First-principles data

Calculations on Cs2AgBiI6 (caesium silver bismuth iodide) (Fm-3m) with r²SCAN+rVV10 yield a density of 5.15 g/cm³, an energy above competing phases of 14 meV/atom and a cohesive energy of 2.60 eV/atom.
With r²SCAN, we obtain for NaGaTi2O6 (Amm2) (ISPIN = 1) a density of 3.90 g/cm³ and a cohesive energy of 5.82 eV/atom.
Calculations on K2Pd2In (P4/nmm) with r²SCAN yield a volume of 40.1 Å³/atom.
Calculations on NiMnSe2 (Pmma) (double counting: following, kelvin: 600) with PBEsol+DMFT at 600 K yield a magnetic ions' share of the states at the poorer edge of the gap by DMFT, taken as 0 if there is no gap or a wide band sets it of 0.0 %.
Calculations on Ba2Mn2OSe2F2 (I4/mmm) with HSE06 yield a calculated band gap of 2.66 eV.
Calculations on K2PbSnO3 (R3m) with HSE06 yield a calculated least direct gap of 2.03 eV.
With PBEsol, we obtain for SiGe (Pmma) (-1% biaxial strain in the (001) plane) a longitudinal speed of sound in a polycrystal of 6.370 km/s, a transverse speed of sound in a polycrystal of 3.779 km/s and an elastic Debye temperature of 451.5 K.
With r²SCAN+U, we obtain for Cs2Mn2O5 (I2_13) a density of 4.10 g/cm³ and a states at Fermi level of 0.08 per eV per atom.
With PET-OMAD-S (machine-learned potential), we obtain for GaAl2NAs2 (I-4m2) a shear modulus (Hill average) of 45.63 GPa, a Young's modulus (Hill average) of 117.3 GPa, an elastic constant C11 of 174.1 GPa, an elastic constant C12 of 46.81 GPa, an elastic constant C13 of 73.83 GPa and an elastic constant C33 of 99.97 GPa.
Calculations on TbPtSi (Pnma) with PBE yield an energy of formation of -1.18 eV/atom.
In experiments on Pt7Li (Fm-3m), the volume is 14.41 Å³/atom (diffraction). With PBEsol, we obtain for Pt7Li (Fm-3m) a volume of 14.6 Å³/atom.
Calculations on Rh9H (I4/mmm) with r²SCAN yield a density of 12.22 g/cm³, an energy above competing phases of 31 meV/atom, a cohesive energy of 5.08 eV/atom and a states at Fermi level of 1.19 per eV per atom.
With r²SCAN+D4, we obtain for CHP (I4mm) a volume of 19.6 Å³/atom.
With r²SCAN+rVV10, we obtain for La2PBr2 (P-3m1) an exfoliation energy of 12.6 meV/Å².
With PBEsol, we obtain for MgNi3C (Pm-3m) a density of 6.57 g/cm³ and a states at Fermi level of 1.07 per eV per atom.
Calculations on AlGaN2 (R-3m) with PBEsol yield an elastic constant C33 of 588.4 GPa, an elastic constant C44 of 146.3 GPa, a Poisson's ratio (Hill average) of 0.211, a longitudinal speed of sound in a polycrystal of 9.103 km/s, a transverse speed of sound in a polycrystal of 5.508 km/s and an elastic Debye temperature of 876.3 K.